compound  space group  system  measured  method  remark  result
Hf2ZrRh  P4/mmm  -  -  r2SCAN  -  density of states at the Fermi level 0.86 per eV per atom
CaY2SnO6  R3  -  -  r2SCAN  signs depend on the cell's orientation  piezoelectric matrix element e11 (stress-charge form) -0.13 C/m²; piezoelectric matrix element e14 (stress-charge form) 0.02 C/m²; piezoelectric matrix element e15 (stress-charge form) -0.06 C/m²; piezoelectric matrix element e22 (stress-charge form) 0.04 C/m²; piezoelectric matrix element e31 (stress-charge form) -0.43 C/m²; piezoelectric matrix element e33 (stress-charge form) -0.78 C/m²
MgBrCl (magnesium bromide chloride)  C2/m  -  -  r2SCAN+rVV10 shifted to the HSE06 gap  -  energy at which direct absorption first reaches 1 per micrometre 6.10 eV; calculated blueshift of the absorption onset from the bandgap 0.06 eV; energy at which direct absorption first reaches 10 per micrometre 7.08 eV; direct-transition absorption coefficient α(589 nm) 0.00 per μm; ideal solar conversion efficiency of a 0.5 micron thick PV cell without phonon-assisted absorption 0.0 %
BiScS3  P21/m  -  -  HSE06+SOC  -  Seebeck coefficient at zero doping and T = 900 K 41 uV/K
Ca2MgAs2  Cmc21  vacancy on the arsenic sublattice, 4a position with (x, y, z) = (0, 0.18, 0.75)  -  r2SCAN+rVV10 with HSE06 band edges  -  zero-phonon line for electron capture in charge state +2 1.59 eV; dFC (electron capture, initial charge state +2) 0.37 eV; mean phonon energy ħω for electron capture at q = +2 25 meV; Huang–Rhys factor (lower bound) for electron capture in the +2 charge state 14.4; classical CC-diagram barrier to nonradiative electron trapping by a defect of charge +2 1.02 eV; free-to-bound emission peak (radiative electron capture, initial q = +2) 1.23 eV
InAlAs2  P3m1  -  -  GW (G0W0 from r2SCAN)  -  calculated minimum vertical band gap 1.510 eV
Na2Li2SnO4  C2/m  +1.5% uniaxial strain along [100]  -  PBEsol  -  static dielectric constant 7.9
Ti2VAu  P4/mmm  nickel at the gold position, on 1 of 8 sublattice sites  -  SevenNet-0 (machine-learned potential)  -  ΔE_sub 0.36 eV
cubic SrTiO3  Pm-3m  -  formation enthalpy = -1671 kJ/mol (298 K, Kubaschewski's thermochemical tables)  r2SCAN  -  formation energy from the elements -3.45 eV/atom
Cs4InCl5  I4  -  -  r2SCAN+rVV10  -  magnitude of the In quadrupole coupling constant 229 MHz; highest In NQR frequency 38.1 MHz
CrMn2SnN  P4/mmm  -  -  r2SCAN+SOC  -  magneto-crystalline anisotropy energy density K_MCA -0.53 MJ/m³; magneto-crystalline anisotropy energy E_MCA -0.077 meV per magnetic atom
GeSiS3  P21/c  -  -  r2SCAN and r2SCAN+rVV10  -  high-frequency relative permittivity 5.85; lattice contribution to the static dielectric constant 4.98; index of refraction 2.42; birefringence 0.343; reflectance in the transparent region below the gap 0.172; αe 17.1 Å³ per formula unit
CdHgZn2Se3Te  P1  -  -  PBE0  -  compression modulus 53 GPa
CuPO3  R-3  electron transport  -  r2SCAN+SOC  -  thermoelectric power (TEP) at 600 K with doping of 1e+18 per cubic centimetre -576 uV/K; thermoelectric power (TEP) at 600 K with doping of 1e+19 per cubic centimetre -379 uV/K; thermoelectric power (TEP) at 600 K with doping of 1e+20 per cubic centimetre -190 uV/K; thermoelectric power (TEP) at 600 K with doping of 1e+21 per cubic centimetre -45 uV/K
a-Ta65N35  -  -  -  r2SCAN  a learned potential made the glass; some cells are partly ordered  harmonic specific heat at 500 K 0.190 J g⁻¹ K⁻¹; harmonic specific heat at 600 K 0.193 J g⁻¹ K⁻¹
cubic gallium(III) phosphide  -  pair made of a vacancy on the phosphorus sublattice and magnesium at the gallium position  -  HSE06  shallow levels aren't counted  q_max (most positive stable charge) 2 e; min. stable charge state -3 e
Ca[B(OH)4]2·2H2O  P2/c  -  -  r2SCAN+rVV10  -  principal EFG component Vzz at the Ca site -0.86 ×10²¹ V/m²; electric field gradient asymmetry η at the calcium nucleus 0.69; magnitude of the Ca quadrupole coupling constant 0.844 MHz; highest Ca NQR frequency 0.172 MHz; principal EFG component Vzz at the B site -0.193 ×10²¹ V/m²; electric field gradient asymmetry η at the boron nucleus 0.80
MgZr5Rh6  Immm  -  -  r2SCAN  -  Zr-4d N(EF) per eV per Zr atom 0.72; Rh-4d N(EF) per eV per Rh atom 0.55
Sr2Al(CO3)F5  P21/c  -  -  HSE06  -  calculated Eg 7.57 eV
V4OF11  P1  -  -  r2SCAN+U  -  ΔE_hull 2 meV atom⁻¹; theoretical density 3.58 g cm⁻³
gamma-Fe2WO6  -  -  volume = 10.59 Å³/atom (diffraction)  r2SCAN+U  -  volume per atom 10.6 Å^3/atom
Mg2Pt9Bi  P4/mmm  -  -  r2SCAN  -  mean atoms-in-molecules (AIM) charge on Mg 1.66 e; mean atoms-in-molecules (AIM) charge on Pt -0.49 e; mean atoms-in-molecules (AIM) charge on Bi 1.05 e
SrWO4 (strontium tungstate)  P4/nbm  lithium at the strontium position, in the growth regime where the defect forms most readily  -  r2SCAN with HSE06 band edges  -  formation energy (charge +1, Fermi level at VBM) 1.41 eV; formation energy (charge 0, Fermi level at VBM) 2.18 eV; formation energy (charge -1, Fermi level at VBM) 3.67 eV
Cs2LiGaBi2  Ibam  -  -  r2SCAN+rVV10  -  electron DOS mass mde 1.9 m₀; effective density of states in the conduction band at 300 K 6.5e+19 per cm³; energy separation to the next conduction band 0.00 eV; effective mass of a hole (m*h) 0.54 m₀; hole density-of-states effective mass 0.77 m₀; VB effective density of states at 300 K 1.7e+19 per cm³
KSb4O6I  P6/mmm  -  -  HSE06  -  calculated Eg 3.36 eV
NiSeO4 (nickel selenate)  Cmcm  -  -  r2SCAN+U  -  elastic tensor component C11 237 GPa; elastic tensor component C12 63.2 GPa; elastic tensor component C13 58.9 GPa; elastic tensor component C22 121 GPa; elastic tensor component C23 45.8 GPa; elastic tensor component C33 107 GPa
VFe14Zn  Cmmm  -  -  r2SCAN  -  NN Fe–Fe separation 2.46 Å; shortest Fe–Zn distance 2.49 Å; shortest V–Fe distance 2.49 Å
B4C  Cm  -  -  LDA  -  high-frequency relative permittivity 7.01
DyAuGe  P63mc  -  -  r2SCAN  -  n(Ge 4p) per atom summed over filled states 3.2; occupied Ge 4p band center relative to the Fermi level -3.68 eV
ScRh2In  Fm-3m  -  -  r2SCAN  -  color coordinate L* 71; CIELAB a* 6; colour coordinate b* -2; colour coordinate C* (CIELAB) 7
La2ZnSb4  P-4m2  constrained to the Y2ZnSb4 lattice  -  WC  -  N(E) within ~0.2 eV of EF 0.346 states/eV per atom
a-(SnO2)0.73(ZrO2)0.27  -  -  -  r2SCAN+rVV10  a learned potential made the glass; this method failed its lab check; its conductivities tend to be low  Allen-Feldman thermal conductivity at 600 K 0.970 W/m-K